Calculated properties

* Ti2MnIr in P4/mmm: r2SCAN states at the Fermi level 0.16 per eV per atom
* LuMoO4 in C2/c: r2SCAN+U, with HSE06's ε∞ highest vibration at Γ, with the longitudinal shift 845 cm⁻¹
* FeAs2 in Pnnm, electrons: HSE06 + spin-orbit coupling highest power factor over relaxation time (300 K) 12 ×10¹⁰ W/(m K² s), highest power factor over relaxation time (600 K) 36 ×10¹⁰ W/(m K² s), highest power factor over relaxation time (900 K) 66 ×10¹⁰ W/(m K² s)
* a-Sn0.74In0.15Zn0.11O1.815: r2SCAN+rVV10 (remark: a learned potential made the glass) density 6.571 g/cm³, Young's modulus 123.269 GPa, mean coordination of the cations 5.808, mean bond length 2.078 Å, formation energy -1.735 eV/atom
* Ir2Sn2SeS in Pc, superlattice with a 2 + 2 repeat: HSE06 density 10.50 g/cm³, mean distance to the nearest neighbour 2.459 Å, lattice constant a 6.311 Å, lattice constant b 6.266 Å, lattice constant c 6.335 Å, β of the conventional cell 112.3 °
* antimony orthophosphate in P2_1/m, (101) facet, O-terminated, with O and P beneath, from the bulk band edges: HSE06 surface ionization energy 8.33 eV
* boron trisulfide in Cmcm: r2SCAN volume 22.9 Å³ per atom [observed: B2S3 (P21/c): volume 20.04 Å³/atom (diffraction)]
* Ba3SrAg4 in Pm, (100) facet: r2SCAN surface energy 0.47 J/m²